Calculated properties

Compound & Space group & System & experiment & Theory & Remark & Result \\
\hline
OsZnCu2O6 & C2/c, no. 15 & Mössbauer signal from 189Os nuclei & - & DFT-r2SCAN & - & Os IS (vs. 189Ir source) -1.58 mm/s \\
ZnCdS2 & Pna21, no. 33 & point defect Pm_{Cd}, at the chemical potential limit most favorable to the defect & - & r2SCAN with HSE06 band edges & - & formation energy (charge +1, Fermi level at VBM) -0.73 eV; formation energy (charge 0, Fermi level at VBM) 1.92 eV \\
Fe3Pd2Co3 & P3m1, no. 156 & at the lattice parameters of Co3Pd2Ge3 & - & DFT-PBEsol & - & total magnetic moment per atom 1.78 μB/atom \\
ZnNiCaSr(11-20) surface & R3m, no. 160 & 8.3 Å thick film & - & DFT-PBEsol & - & surface formation energy 0.75 J m-2 \\
Cs3SeO4H & P-43m & - & - & mBJ & - & harmonic average of the effective mass of holes over crystal directions 1.058 mₑ \\
CaSrBa2Te4 & P2/m, no. 10 & - & - & r2SCAN and r2SCAN+rVV10 & - & highest longitudinal-optic (LO) polar mode frequency 185 cm⁻¹ \\
Au2Pt4Si7 & C2/m, no. 12 & - & - & DFT-r2SCAN & - & average interband ε₂ between 800 and 2500 nm 28 \\
Ca2TiSn2O8 & C2/m & at 600 K & - & DFT-r2SCAN & - & frequency ω at which the normalized cumulative κL of 100 nm grains reaches 50% 74 cm⁻¹; frequency ω at which the normalized cumulative κL of 100 nm grains reaches 90% 227 cm⁻¹ \\
NiFeScSi2 & I-4m2, no. 119 & - & - & r2SCAN + spin-orbit coupling & - & magnetic anisotropy constant K -0.25 MJ/m³; E_MCA -0.11 meV per magnetic atom \\
RuNiZrSc & F-43m, no. 216 & - & - & DFT-r2SCAN & - & density of states at the Fermi level 0.62 per eV per atom \\
C4H4N2O2 & Pbca, no. 61 & - & - & DFT-r2SCAN & - & non-SOC r2SCAN band gap 4.89 eV \\
α-molybdenum monoboride & - & - & - & G₀W₀@r2SCAN & - & G0W0 electron lifetime at 2 eV 6.2 fs; electron λ_inel (2 eV, G₀W₀) 2.1 nm; electron λ_inel (5 eV, G₀W₀) 0.9 nm; G0W0 hole lifetime at 2 eV 10.9 fs; inelastic scattering length of holes at 2 eV in the G0W0 approximation 5.2 nm \\
TiWCu & P4/nmm & pH: 7 & - & a Pourbaix diagram (r2SCAN, with tabulated energies of ions and oxides) & - & Gibbs free energy relative to the stable Pourbaix phases at 1.23 V and pH 7 6.13 eV per atom; fraction of non-O, non-H atoms dissolved or released as gas at pH 7 and 1.23 V 33 %; volume ratio of oxygen-containing solid products to the parent phase at pH 7 and 1.23 V 1.2 \\
Ni8Sc & I4/mmm, no. 139 & - & - & r2SCAN + spin-orbit coupling & - & orbital moment per Sc atom (M ∥ c) -0.004 μB; local orbital moment on Sc for spin quantisation along the a axis -0.004 μB \\
SrNaP & P-62m, no. 189 & - & - & r2SCAN and r2SCAN+rVV10 & signs depend on the cell's orientation & electrooptic constant r11 -2.80 pm/V \\
PtTiSSe3 & Pm, no. 6 & - & - & BEEF-vdW & - & computed band gap 0.37 eV \\
PdLaAs & F-43m, no. 216 & - & - & DFT-HSE06 & - & ΔHf -1.33 eV per atom \\
CrIrLu2O8 & Cmmm, no. 65 & - & - & DFT-r2SCAN & - & V/N 12.1 A^3/atom \\
corundum-type indium sulphide & - & - & a = 6.561, c = 17.57 Å (diffraction) & DFT-HSE06 & - & a 6.587 Å; c lattice constant 17.67 Å \\
Sc3HfAl8 & R3m & - & - & DFT-r2SCAN & - & absorption cross section per unit volume of a small sphere in water from 400 to 700 nm 13 μm²/μm³; absorption cross section per unit volume of a small sphere in water from 700 to 1350 nm 3.3 μm²/μm³ \\
Zr2MgSc2 & P-3m1, no. 164 & - & - & DFT-r2SCAN & - & average QTAIM atomic volume of Sc 18.0 Å^3; average QTAIM atomic volume of Mg 28.1 Å^3; average QTAIM atomic volume of Zr 27.9 Å^3 \\
Sn3S4Te2 & P3m1, no. 156 & - & - & v2-sregTM & - & near-Fermi-level density of states (DOS, window half-width ≈ 0.2 eV) 0.243 states/eV per atom \\
OsSc2In3 & P4/mmm, no. 123 & - & - & DFT-HSE06 & - & computed band gap 0.00 eV \\
Cd3MgSe4 & P-43m, no. 215 & - & - & r2SCAN + spin-orbit coupling & - & ni at 900 K 3e+15 cm⁻³ \\
InMn4Zr & F-43m, no. 216 & all spins aligned parallel & - & DFT-r2SCAN & - & total magnetic moment per atom 2.18 μB/atom \\
Zr6CoGa2H10 & P-62c & - & - & DFT-r2SCAN & - & logarithmic derivative of the magnetic moment with respect to volume 1.13; bulk modulus under hydrostatic loading 131 GPa \\
K2HfReO6 & R-3m & - & - & r2SCAN+rVV10 & - & a-axis plasma frequency 1.52 eV; ωp,b 1.52 eV; plasma frequency ωp along c 0.56 eV; maximum plasma frequency over all directions 1.52 eV \\
V3MgO8 & P21/c, no. 14 & - & - & r2SCAN+U & - & V/N 12.4 A^3/atom \\
VLiNO & Pmmn, no. 59 & - & - & DFT-PBEsol & - & B0 175 GPa \\
CrWO4 & Immm, no. 71 & - & - & DFT-r2SCAN & - & V/N 10.5 A^3/atom \\
orthorhombic CZSiS & - & hole transport & - & r2SCAN + spin-orbit coupling & - & largest ratio of power factor to scattering time at 300 K with a thermopower of at least 100 μV/K in magnitude 6.4 ×10¹⁰ W/(m K² s) \\
ScY3K4S8 & R-3m, no. 166 & - & - & r2SCAN+rVV10 shifted to the HSE06 gap & - & direct absorption onset at α = 1 μm⁻¹ 3.69 eV; computed E_onset − Eg 0.60 eV; direct absorption onset at α = 10 μm⁻¹ 3.91 eV; direct absorption coefficient at 589 nm 0.00 per μm; ideal solar cell efficiency for a 0.5 μm thick absorber with direct absorption only 0.9 % \\